At the r²SCAN level, LaCu6 (Pnma) shows a plasma energy of 3.30 eV, an rms Fermi velocity ⟨v_F²⟩^(1/2) of 3.73 ×10⁵ m/s, a resistivity–mean free path product (ρλ) of 18.6 ×10⁻¹⁶ Ω m², an ω_p,min of 3.06 eV, a largest intraband plasma frequency of 3.66 eV and a ρλ product along the best axis of 15.5 ×10⁻¹⁶ Ω m².

According to r²SCAN+rVV10, Y₂TeSeS (C2/m, No. 12) has a m_e*[010] of 0.73 m0, an effective mass of electrons at an angle of 4° to the normal of the ab plane of 0.88 m0 and an electron mass 4° off the a-axis of 1.2 m0.

At the HSE06 level, BaAgBiTe₃ (P2₁/m, No. 11) shows a theoretical minimum direct energy gap of 1.340 eV.

According to r²SCAN with the coupling to phonons, Sc8ZrN6 (R-3) has a γ (r2SCAN, with SOC correction if any) of 14.82 mJ/(mol K²).

At the optB88-vdW level, CSe₂ (P3̄m1, No. 164) shows an E_f of 1.36 eV per atom.

According to r²SCAN, SrPt₃Ge₂ (P6₃/mmc, No. 194) has a plasma energy of 5.86 eV, an rms Fermi velocity ⟨v_F²⟩^(1/2) of 8.49 ×10⁵ m/s, a resistivity–mean free path product (ρλ) of 13.4 ×10⁻¹⁶ Ω m², an ω_p,min of 1.55 eV, a largest intraband plasma frequency of 7.10 eV and a ρλ product along the best axis of 9.30 ×10⁻¹⁶ Ω m².

According to r²SCAN+rVV10, C17H16N2O (P1) has a theoretical lowest direct bandgap of 4.25 eV.

At the r²SCAN level, Ba₂Pd₆SnB (R3̄m, No. 166) shows an average atomic basin volume of barium from Bader analysis of 25.0 Å3, an average atomic basin volume of palladium from Bader analysis of 20.9 Å3, an average atomic basin volume of tin from Bader analysis of 22.8 Å3 and an average atomic basin volume of boron from Bader analysis of 7.2 Å3.

At the HSE06+D3 level, C₂BrNO (P1̄, No. 2) (at 4.5 GPa) shows a longest O bond length in the first coordination shell of 1.193 angstrom and a relative volume change of -26.73 %.

At the HLE16 level, Sr2ZnO2I2 (C2/m) shows a mean electronic dielectric constant ε_∞ of 3.327 and a mean long-wavelength refractive index of 1.824.

According to r²SCAN, Mn₂Al (Cmcm, No. 63) (remark: metallic, and in good metals electrons carry most of the heat) has a K/G of 1.24, a longitudinal acoustic velocity of 5.27 km s⁻¹, a sound velocity v_T (shear mode) of 3.29 km s⁻¹, an average sound speed v_avg of 3.62 km s⁻¹, a Debye temperature θ_D of 446 K and a minimum lattice thermal conductivity of 1.1 W/mK.

According to PBEsol, WC2 (R-3m) has a cell volume per atom of 8.4 Å³ per atom.

According to r²SCAN, Ti (P6/mmm) has a modulus of rigidity of 70.5 GPa, a Young modulus of 177 GPa, a Poisson's coefficient ν of 0.25, a mass per unit volume of 4.67 g/cc, a bulk modulus −V(∂P/∂V) of 119 GPa and an A_U of 0.20. In experiments on it, the shear modulus is 60 GPa (polycrystal, resonant ultrasound), the Young's modulus is 152 GPa (polycrystal, resonant ultrasound) and the bulk modulus is 107 GPa (equation of state from high pressure-temperature diffraction). In experiments on Ti (P63/mmc), the Poisson's ratio is 0.34 (>99% pure). In experiments on Ti (α, hexagonal, P63/mmc), the density is 4.5 g/cm³.

At the r²SCAN+rVV10 level, C₈H₁₀FeN₄O₆S₂ (P1̄, No. 2) shows a C24 of -12.6 GPa, a C25 of 3.0 GPa, a C26 of -8.4 GPa, a C34 of -13.0 GPa, a C35 of -6.8 GPa and a C36 of -0.2 GPa.

According to r²SCAN, RbNa₂SbF₆ (R3, No. 146) has an energy above the ground-state hull of 41 meV atom⁻¹, a cohesive energy per atom of 3.86 eV per atom, a mass per unit volume of 3.82 g/cc and a formation energy per atom including spin-orbit coupling of -2.786 eV per atom.

According to LDA, BaNiO₃ (P6₃cm, No. 185) has a bulk elastic modulus of 91 GPa.

At the r²SCAN level, HfZr5In6 (Immm) shows a N_5d(E_F) of Hf in states/(eV·Hf atom) of 0.90, a N_4d(E_F) of Zr in states/(eV·Zr atom) of 0.93, a N_5s(E_F) of In in states/(eV·In atom) of 0.024 and a N_5p(E_F) of In in states/(eV·In atom) of 0.18.

At the r²SCAN level, VWMo₄ (Cmmm, No. 65) shows a nearest-neighbour V–Mo distance of 2.70 angstrom and a nearest-neighbour W–Mo distance of 2.70 angstrom.

According to r²SCAN, Li₄Y₃InS₈ (R3̄m, No. 166) has a theoretical band gap E_g of 1.63 eV.

According to r²SCAN+rVV10, KNaHfCl₆ (P3̄1c, No. 163) has a mean atoms-in-molecules (AIM) charge on K of 0.88 e, a mean atoms-in-molecules (AIM) charge on Na of 0.88 e, a mean atoms-in-molecules (AIM) charge on Hf of 2.52 e and a mean atoms-in-molecules (AIM) charge on Cl of -0.71 e.

At the r²SCAN level, Mg3Pd2Sn3 (Cmcm) shows an imaginary part of the dielectric constant due to interband transitions at 3 eV of 13 and an imaginary part of the dielectric constant due to interband transitions at 5 eV of 5.1.

According to r²SCAN+rVV10, Tl₂BeBr₄ (P2₁/m, No. 11) has a modulus of rigidity of 7.3 GPa, a Young modulus of 19.3 GPa, a Poisson's coefficient ν of 0.33, a mass per unit volume of 5.89 g/cc, a bulk modulus −V(∂P/∂V) of 18.3 GPa and an A_U of 2.6.

At the r²SCAN level, AgAu₄In (C2/m, No. 12) shows a DOS at E_F with SOC of 0.30 per eV per atom.

According to r²SCAN, La₂Y₂Ge₂O (I4/mmm, No. 139) has a net magnetization of 0.10 T and a spin polarisation at the Fermi level of 47 %.

At the r²SCAN level, HfZnGe₂ (P4/nmm, No. 129) shows a modulus of the zinc nuclear quadrupole coupling e²Qq/h of 0.211 MHz and a Zn NQR frequency ν_NQR (highest line) of 0.063 MHz.

According to r²SCAN, Ca₃Cr₂Si₄O₁₄ (C2/c, No. 15) has a modulus of rigidity of 53 GPa and a Young modulus of 137 GPa.

At the r²SCAN level, Eu₄CmS₅ (I4/mmm, No. 139) shows a formation energy per atom including spin-orbit coupling of -2.378 eV per atom and a DOS at E_F with SOC of 0.37 per eV per atom.

According to r²SCAN+U+rVV10, Fr₂MnI₆ (Fm3̄m, No. 225) has a Mn atomic magnetic moment μ(Mn) of 4.16 μ_B and an I atomic magnetic moment μ(I) of -0.15 μ_B.

At the rev-vdW-DF2 level, 6R-TaSe₂ (R3m, No. 160) (-1% uniaxial strain along [11-20]) shows a density of states N(E) averaged over approximately E_F ± 0.2 eV of 0.624 states/eV per atom.

At the PET-OMat-S (machine-learned potential) level, Al₃BN₃P (Cm, No. 8) shows a cell volume per atom of 11.4 Å³ per atom.

According to PBEsol+DMFT at 600 K with a fixed double counting, K₉Ti₉SbTe₁₇ (P3m1, No. 156) (double counting: fixed, kelvin: 600) has a magnetic-ion PDOS normalized to the total DOS at the poorer DMFT gap edge (0 when the gap is absent or determined by a wide band) of 0.00 %.

At the r²SCAN+U level, AgCuCo2F8 (Cmmm) shows an EFG V_zz (Ag) of 13.1 ×10²¹ V/m², an Ag-site field-gradient asymmetry parameter of 0.07, an EFG V_zz (Cu) of -15.6 ×10²¹ V/m², a Cu-site field-gradient asymmetry parameter of 0.05, a modulus of the copper nuclear quadrupole coupling e²Qq/h of 82.9 MHz and a Cu NQR frequency ν_NQR (highest line) of 41.5 MHz.